anti-CdI2-structured Ta2C (01−12) covered by Os (0001) by r²SCAN+rVV10 -> ideal work of separation (W_sep) 4.33 J/m2, adhesion energy Wad (capped at twice the metal's surface energy) 4.33 J/m2, Young contact angle θY 79 °, interfacial distance 2.02 angstrom
Pm-3m Ti3AlC(110) on P-3m1 CaMg2Sb2(0001) by r²SCAN+rVV10 -> shortest nearest-neighbour distance across the interface 2.74 angstrom, dipole potential step across the interface 0.68 eV
Au3Mg9Ba (C2/m, no. 12) by r2SCAN meta-GGA -> D(EF) 0.46 per eV per atom
spinel Ni3O4 by r²SCAN+U -> ΔHf -1.02 eV atom⁻¹
ruthenium ditelluride (Pa-3, no. 205) by r2SCAN meta-GGA -> calculated minimum direct energy gap 0.51 eV, bandgap calculated with spin–orbit coupling (SOC) 0.28 eV; vs expt.: band gap 0.39 eV (single crystal, optical absorption)
Te2As2S, free-standing 2D crystal, bilayer, 0° twist, Te atop As by sX-LDA -> calculated band gap Eg 1.00 eV
Ca2AlGe (Amm2) by r2SCAN meta-GGA -> atomic volume 26.3 Å³/atom
Ga4Au2Hf3 (C2/m, no. 12) by r2SCAN meta-GGA -> ε2 at 3 eV excluding the intraband (Drude) term 17, ε2 at 5 eV excluding the intraband (Drude) term 12